First-principles data

Crystal, Space group, System, Theory, Remark, Result, measured
tetragonal lithium cadmium manganese selenide (LiCdMn2Se4), #82, -, PBE, -, calculated electronic band gap 0.00 eV, -
tetragonal Ti2CN, #141, spin-restricted, r²SCAN, -, mean atomic volume 9.8 Å³/atom, -
rhombohedral sodium niobium tungsten oxide (NaNbWO6), #146, -, r²SCAN, -, magnetization M 0.00 μ_B/atom, -
trigonal HfSeS, #156, -, r²SCAN, -, electron Fröhlich coupling constant α 1.70; electron Fröhlich polaron binding energy E_pol 48.0 meV; hole Fröhlich coupling constant α 1.31; hole Fröhlich polaron binding energy E_pol 36.3 meV; average LO phonon energy 28 meV; optical dielectric constant entering the Fröhlich polaron model 7.99, -
NaBeBr3, C2, -, HSE06, -, calculated electronic band gap 5.84 eV, -
baddeleyite (ZrO2), -, P = 3 GPa, PET-OMAD-S (machine-learned potential), -, isotropic shear modulus μ (Hill approximation) 93.93 GPa; E_Hill 236.2 GPa; Voigt-Reuss-Hill Poisson ratio ν_VRH 0.257; isotropic aggregate V_P 6.911 km s⁻¹; S-wave velocity of the polycrystalline material 3.950 km s⁻¹; Debye characteristic temperature from elastic data 581.8 K, "ZrO2 (monoclinic, P21/c) at ambient pressure: shear modulus 96.3 GPa (polycrystal, 298 K), Young's modulus 244.2 GPa (polycrystal, 298 K), Poisson's ratio 0.3 (ceramic); ZrO2 (phase not stated) at ambient pressure: longitudinal speed of sound 7020 m/s (ceramic, sample density 5.70 g/cm3), transverse speed of sound 3660 m/s (ceramic, sample density 5.70 g/cm3)"
monoclinic CsBa2GeS4Cl, #14, -, r2SCAN+rVV10, -, E_form -1.89 eV atom⁻¹, -
cubic ordered LiIn0.5Ga0.5, #216, -, PBEsol, -, "smallest principal value of the phonon-limited resistivity tensor at 300 K 41.53 micro-ohm cm; electrical resistivity anisotropy ratio (max/min) 1.00; phonon-limited electrical resistivity at 77 K from the Ziman formula 8.42 micro-ohm cm; relative temperature coefficient of the electron-phonon resistivity, d(ln ρ)/dT, at 300 K 0.35 % per K; Drude transport lifetime τ_tr at T = 300 K 11.1 fs; Drude plasma frequency ω_p from PBEsol 3.26 eV", -
orthorhombic SrMnO(BO3), #62, -, r2SCAN+U+rVV10, -, volumetric mass density 4.50 g/cm³, -
tetragonal ordered AlP0.5Sb0.5, #115, [110] axis strained uniaxially by +2.4%, PBEsol+D3(BJ), -, calculated min. direct gap 0.465 eV, -
orthorhombic calcium tantalum oxide (CaTa2O6), #26, "gap: HSE06, wavelength: 589, thickness: 500", "an independent-particle absorption spectrum (r2SCAN, shifted to HSE06's gap)", -, calculated absorption onset relative to the band gap 0.32 eV; variation of the optical absorption onset with polarisation 0.21 eV; α at λ = 589 nm 0.00 per μm; maximum theoretical power conversion efficiency (PCE) of a solar absorber layer 500 nm thick 0.0 %; index of refraction n for 589 nm light 2.13; 589 nm birefringence 0.021, -
orthorhombic potassium lutetium hafnium oxide (KLuHf2O6), #26, -, PBE, -, magnetization M 0.00 μ_B/atom, -
trigonal ordered K2.5Li2.5Sb, #164, -, PBEsol, -, resistivity of a square wire of width 8 nm at 300 K 35.3 micro-ohm cm, -
Cr3Si-type Mo3Si, -, -, r²SCAN, -, E_form -0.33 eV atom⁻¹, "formation enthalpy -118.4 kJ/mol (298 K, thermochemical tables)"
B3O4F, P21, -, r²SCAN, -, volumetric mass density 3.12 g/cm³; cohesive energy 6.45 eV atom⁻¹, -
cubic ordered Hf0.5Ti0.5Fe2, #216, -, r²SCAN, -, volumetric mass density 8.96 g/cm³; formation energy ΔE_cp relative to the most competing phases -3 meV per atom; cohesive energy 5.19 eV atom⁻¹; N(E_F) 0.59 per eV per atom, -
tetragonal KIBr2, #123, -, r2SCAN+rVV10, -, magnetization M 0.00 μ_B/atom, -
rhombohedral ordered Al0.5Ga1.5O3, #146, (0001)-plane biaxial strain: +1.5%, PBE, without LO-TO splitting, maximum zone-center phonon frequency (no LO-TO splitting) 644 cm-1, -
hexagonal Ru-Ir compound RuIr, #187, lattice parameters set to LiIr values, WC, -, average DOS within approximately ±0.2 eV of the Fermi level 0.875 states/eV per atom, -
rock-salt SrS, Fm-3m, -1% uniaxial strain along [001], PW91, doubtful, average electron effective mass 0.41 m0, -
Pb2PoSe, P4/mmm, -, HSE06, -, calculated min. direct gap 0.38 eV, -
tetragonal cesium calcium phosphide (CsCa4P3), #123, -, HSEsol, -, magnetization M 0.00 μ_B/atom, -
wurtzite BP, -, P = 4 GPa, GFN1-xTB (tight binding), doubtful, average electron effective mass 0.55 m0, "BP (zincblende, F-43m) at ambient pressure: electron mass 0.67 m_e (300 K)"
B1 YAs, -, -, PBEsol, -, average DOS within approximately ±0.4 eV of the Fermi level 0.119 states/eV per atom, -